DFT results

NbCr$_4$N$_5$ [P$\bar{6}$m2] / DFT (r2SCAN) / largest atomic moment: 2.24 μB / magnetisation: 0.00 T
Sn$_3$SSe$_2$ [Cmmm] / PET-MAD-S 1.6 (machine-learned potential) / highest zone-centre vibration of the computed cell: 165.8 cm⁻¹ / energy relative to the I4/mmm order: 1.442 meV/atom
InBi$_2$Te$_3$Cl$_3$ [P31m] / r²SCAN+rVV10 / exfoliation energy: 14.8 meV/Å²
Heusler AlTiPd$_2$ [Fm$\bar{3}$m] / DFT (r2SCAN) / magnetic moment: 0.0 μB per atom
BaAuBi [P63/mmc] / DFT (r2SCAN) / volume: 33 Å³ per atom; vs lab value: volume = 31.84 Å³/atom (diffraction)
BeTl$_2$SiTe$_4$ [I$\bar{4}$2m] / r²SCAN+rVV10 / density: 6.79 g/cm³ / energy above competing phases: 3 meV/atom / cohesive energy: 3.23 eV/atom
Mn$_2$RbSbS [I4mm] / r²SCAN+rVV10 / density: 4.53 g/cm³ / energy above competing phases: -3 meV/atom / cohesive energy: 3.53 eV/atom
RbSnI3 [Pm-3m] / GW (G0W0@PBE) / calculated band gap: 0.8 eV
PtBa$_2$H$_2$O$_2$ [I4/mmm] / DFT (r2SCAN) / density: 8.07 g/cm³ / energy above competing phases: 133 meV/atom / cohesive energy: 4.46 eV/atom / states at Fermi level: 0.08 per eV per atom
A15 Ta$_3$Sb / r²SCAN+rVV10 / density: 15.22 g/cm³ / energy above competing phases: -19 meV/atom / cohesive energy: 7.14 eV/atom / states at Fermi level: 0.29 per eV per atom
rhombohedral AlTiO3 [R-3] / DFT (r2SCAN) / largest atomic moment: 0.64 μB / magnetisation: 0.00 T / lead of parallel spins over the best other order: -6 meV per magnetic atom
CdCa$_3$SrF$_{10}$ [Cm] / TASK / calculated excess of the least direct gap over the band gap in TASK: 0.04 eV
RuNbGe$_2$ [I$\bar{4}$m2] / DFT-PBEsol (remark: without LO-TO splitting) / highest zone-center phonon: 280 cm⁻¹
MoSTe [Cm], 2D sheet, layer count 2 / rVV10 / cleavage energy: 0.5 J/m²
NiK$_3$OTe [P2$_1$/m] / DFT (r2SCAN) / formation energy: -1.1 eV per atom
rock-salt PaAs / DFT-PBE / formation energy: -1.1 eV per atom
Sn$_2$PdNaF$_{11}$ [C2/m] / DFT (r2SCAN) / magnetic moment: 0.0 μB per atom
C impurity in Ga$_{32}$In$_4$N$_{36}$ / HSE06 with charge correction, and PBE+U band edges corrected to HSE06 / level above the valence edge: 0.8661 eV / luminescence energy: 1.49 eV
Mg4Hg3Pb [Im-3m] / PBEsol with the coupling to phonons / Sommerfeld coefficient γ: 11.10 mJ/(mol K²)
VF3 [Fd-3m] / DFT (r2SCAN) / magnetic moment: 0.5 μB per atom
CuAu-ordered AlGaAs$_2$ / HSE06@PBE / calculated band gap: 1.8 eV
thiospinel Co$_2$ZnS$_4$ / hybrid DFT (HSE06) / calculated least direct gap: 2.49 eV
TiFeCsO$_4$ [Cm] / r²SCAN+U / formation energy: -2.4 eV per atom
BaOs4Bi12 [Im-3] / a learned potential, quasi-harmonic to first order, on a structure that the potential relaxed and DFT didn't / thermal expansion along c at 300 K by a learned potential: 9.4 10⁻⁶/K
PI$_3$ [P6$_3$] / HSE06+D3 / formation energy: 0.0 eV per atom; vs lab value: formation enthalpy = -46 kJ/mol (298 K, relative to white phosphorus)
Pb$_2$KBr$_5$ [I4/mcm] / DD-r²SCANH with spin-orbit coupling / excess of the least direct gap over the band gap by DD-r2SCANH: 0.07 eV
Cs$_2$SbBr$_6$Cl [Fm$\bar{3}$m] / HSEsol / calculated least direct gap: 1.79 eV / density: 4.19 g/cm³ / energy above competing phases: 69 meV/atom
SrCo2O4 [Ama2], transition: Néel / r²SCAN+U fit to orders, Monte Carlo / Néel temperature by the fit to orders: 647 K
Ru$_2$GeTi [P4/mmm] / DFT-PBEsol / density: 9.731 g/cm³ / mean distance to the nearest neighbour: 2.608 Å / lattice constant a: 3.049 Å / lattice constant c: 5.924 Å / mean distance from the Ti site to its 8 nearest neighbours: 2.630 Å
BaCl2·2H2O [C2/c] / DFT (r2SCAN) / magnetic moment: 0.0 μB per atom
ZnMg$_3$O$_4$ [Pm$\bar{3}$m] / DFT-PBEsol / density: 4.439 g/cm³ / mean distance to the nearest neighbour: 2.115 Å / lattice constant a: 4.230 Å / mean distance from Mg to its 6 nearest neighbours: 2.115 Å / mean distance from Zn to its 6 nearest neighbours: 2.115 Å
Mn2SiO4 [Pc] / DFT (r2SCAN) / density: 3.59 g/cm³ / cohesive energy: 5.59 eV/atom; vs lab value: Mn2SiO4 (orthorhombic, Pnma): density = 4.11 g/cm³ (298 K)